DFT results

Task: estimate the DFT-r2SCAN result for a (100)-oriented melilite-type Ca₂ZnSi₂O₇ surface (O termination above Ca).
Answer: outward displacement of the outermost O atoms relative to the slab centre -0.26 Å

Task: estimate the r2SCAN+U+rVV10 result for the manganese protactinium chloride MnPa₆Cl₁₅ (space group Fmm2).
Answer: m*_DOS (electrons) 14 m0, 300 K effective density of conduction-band states N_C 1.3e+21 cm⁻³, energy offset of the next same-spin conduction band 0.24 eV, exchange splitting between the conduction band minima of the two spin channels 0.24 eV, effective hole mass 1.3 m0 and m_dh* 3.3 m0

Task: estimate the DFT-r2SCAN result for Er5Co4Si14 (space group P21/c).
Answer: formation energy per atom -0.6 eV per atom

Q: What does r2SCAN+rVV10 give for CsAu₂PS₄ (space group I222)?
A: The energy spacing of the two uppermost valence bands is 0.37 eV.

Task: estimate the r2SCAN+D4 result for C₄H₆N₂Se₃ (space group P2₁/c) (remark: doubtful: it includes the strain energy of another functional's geometry).
Answer: formation energy per atom 0.1 eV per atom

Q: What does DFT-HSE06 give for the rubidium potassium neptunium selenide Rb₃KNp₂Se₆ (space group C2/m)?
A: The calculated band gap is 1.8 eV.

Q: What does DFT-r2SCAN give for Nb3Ru4Ga (space group R-3m)?
A: The electric field gradient V_zz at Ga is -0.43 ×10²¹ V/m², the gallium electric field gradient (EFG) asymmetry parameter is 0.00, the abs(C_Q) for Ga is 1.79 MHz and the highest NQR transition frequency for Ga is 0.897 MHz.

Q: What does r2SCAN+rVV10 give for Sb₄S₃ (space group R-3m)?
A: The 400–700 nm absorption cross section per volume of a sphere in water in the small-particle limit is 7.1 μm²/μm³ and the 700–1350 nm absorption cross section per volume of a sphere in water in the small-particle limit is 2.2 μm²/μm³.

Task: estimate the DFT-r2SCAN result for 211 MAX phase V₂AlC.
Answer: mean linear thermal expansion coefficient at 300 K within the full quasi-harmonic approximation (r2SCAN) 7.1 ×10⁻⁶ K⁻¹ and degree of cancellation of the positive thermal expansivity contribution by negative-γ phonon modes at T = 300 K (r2SCAN meta-GGA) 0.00 %
When V2AlC (P63/mmc) is measured, the linear thermal expansion coefficient is 9.4 10⁻⁶/K (polycrystal, 298 to 1473 K, dilatometry).

Q: What does HSE06 with spin–orbit coupling give for conduction electrons in Ge₂As₂Se₅ (space group P-3m1)?
A: The (S²σ/τ)_max at T = 300 K subject to abs(S) ≥ 100 μV/K is 11 ×10¹⁰ W/(m K² s).

Q: What does DFT-r2SCAN give for intermetallic ScIr₇ (space group Fm-3m)?
A: The D_calc is 19.87 g cm⁻³, the energy relative to competing phases is -61 meV per atom, the crystal binding energy relative to isolated atoms is 7.10 eV per atom and the electronic density of states at the Fermi level N(E_F) is 0.62 per eV per atom.

Task: estimate the r2SCAN+U result for MgV4O8F4 (space group P1).
Answer: net spin moment 0.0 μB per atom

Task: estimate the r2SCAN+rVV10 result for a-S₀.₇₁Ge₀.₂₉ (remark: a learned potential made the glass).
Answer: material density 2.51 g cm⁻³

Task: estimate the DFT-r2SCAN result for intermetallic WNi₁₂Zn₃ (space group P4/mmm).
Answer: calculated electronic band gap E_g with SOC included 0.00 eV

Task: estimate the DFT-r2SCAN result for the yttrium copper arsenide YCuAs₂ (space group I4/mmm).
Answer: 400–700 nm absorption cross section per volume of a sphere in water in the small-particle limit 15 μm²/μm³ and 700–1350 nm absorption cross section per volume of a sphere in water in the small-particle limit 5.8 μm²/μm³

Q: What does DFT-r2SCAN give for the strontium zinc indium germanide Sr₂Zn₄In₃Ge (space group P-4m2)?
A: The g(E_F) is 0.37 per eV per atom.

Q: What does DFT-HSE06 give for Ruddlesden-Popper BaLa₂Fe₂O₇?
A: The high-frequency dielectric constant ε_∞ is 4.96, the refractive index is 2.23, the optical birefringence is 0.031, the electronic zero-frequency reflectivity R(0) is 0.144 and the electronic polarizability is 21.9 Å³ per formula unit.

Task: estimate the DFT-r2SCAN result for the zirconium aluminum carbide Zr₃AlC (space group Cmcm).
Answer: λ 0.41, proportion of the total e-ph coupling strength λ carried by the three lowest-lying branches 23 %, superconducting critical temperature T_c 0.50 K, superconducting Tc from anisotropic theory 0.56 K, critical temperature T_c estimated with McMillan's equation 0.57 K and superconducting transition temperature from the Allen–Dynes formula 0.58 K

Task: estimate the r2SCAN+rVV10 result for PtS₂Cl₆ (space group P-1).
Answer: volume per atom 25 Å³ per atom

Task: estimate the DFT-r2SCAN result for PuCmFe4 (space group R-3m).
Answer: largest local moment 7.25 μB, spontaneous magnetization 0.49 T, magnitude of the spin polarisation P at the Fermi energy 79 % and magnetic energy difference ΔE = E_other − E_FM (lowest-energy other order) -226 meV per magnetic atom

Task: estimate the DFT-r2SCAN result for intermetallic ScTi₂Pt₃ (space group P2/m).
Answer: average Bader charge of Sc 1.60 e, average Bader charge of Ti 1.46 e and average Bader charge of Pt -1.51 e

Task: estimate the r2SCAN+rVV10 result for the cesium potassium indium chloride CsK₂In₃Cl₆ (space group C2/m).
Answer: energy above the ground-state hull 97 meV per atom, crystal binding energy relative to isolated atoms 3.14 eV per atom and D_calc 3.28 g cm⁻³

Task: estimate the r2SCAN+rVV10 result for In₂Te₂S (space group Imm2).
Answer: calculated smallest valence-to-conduction band separation at the same k-point 1.46 eV

Task: estimate the r2SCAN+rVV10 result for the (001) face of silver bismuth fluoride AgBi₂F₁₂ (space group P-1) (F termination above F and BiF).
Answer: surface formation energy 0.2 J m-2

Q: What does SCAN give for the calcium cadmium arsenide CaCdAs (space group C2/m)?
A: The calculated band gap is 0.9 eV.

Task: estimate the DFT-PBEsol result for the rubidium silver gold carbide Rb₂AgAuC₄ (space group Pmmm) (1:1 superlattice).
Answer: formation energy per atom 0.4 eV per atom

Task: estimate the r2SCAN+U result for CsMnPuF6 (space group P312).
Answer: number of electrons in occupied 5f states per Pu atom 5.2, occupied Pu 5f band center relative to the valence band maximum -0.46 eV, number of electrons in occupied 2p states per F atom 5.6 and occupied F 2p band center relative to the valence band maximum -5.20 eV

Task: estimate the DFT-r2SCAN result for PbSbO2Cl (space group Cmcm).
Answer: average self-force constant of Pb 80 N/m, average self-force constant of Sb 264 N/m, average self-force constant of O 152 N/m and average self-force constant of Cl 32 N/m

Task: estimate the DFT-r2SCAN result for the palladium selenide PdSe₂ (space group Pbcn).
Answer: width of the hyperbolic region 0.00 eV and average interband ε₂ between 800 and 2500 nm 41

Task: estimate the r2SCAN+D3(BJ)-ATM result for the beryllium cadmium oxide BeCdO₂ (space group I-42d) (pressure: 3 GPa).
Answer: min. optical phonon freq. at Γ (imag. as negative) 124.9 cm⁻¹, direction-averaged optical dielectric constant 4.229, orientationally averaged refractive index in the long-wavelength limit 2.056 and birefringence n_∥ − n_⊥ relative to the optic axis -0.014

Task: estimate the DFT-r2SCAN result for intermetallic NbRu₆In₅ (space group Cmmm).
Answer: interband ε_2 at 3 eV 20 and interband ε_2 at 5 eV 7.8

Q: What does r2SCAN+D4 give for a (100)-oriented H₂TeO₄ surface (space group P2₁/c)?
A: The surface formation energy is 0.2 J m-2.